DFT results

- LiCuO2 (I41/amd): r²SCAN+U, harmonic, at constant volume harmonic heat capacity at 298 K by r2SCAN+U 76.4 J/(mol K)
- Li2VO2 (P-3m1): harmonic phonons (r²SCAN+U, with PBEsol+U's Born charges) harmonic heat capacity at 298 K by r2SCAN+U 89.0 J/(mol K), harmonic heat capacity per volume at 298 K by r2SCAN+U 3.39 MJ/(m³·K)
- ScV3O9 (C2/c): r²SCAN+U, harmonic, at constant volume harmonic heat capacity at 298 K by r2SCAN+U 234 J/(mol K)
- V2O5 (P21/c): r²SCAN+U, harmonic, at constant volume harmonic heat capacity at 298 K by r2SCAN+U 125.3 J/(mol K) [measured: V2O5 (Pmmn): heat capacity = 127.7 J/(mol K) (298.15 K, evaluated compilation)]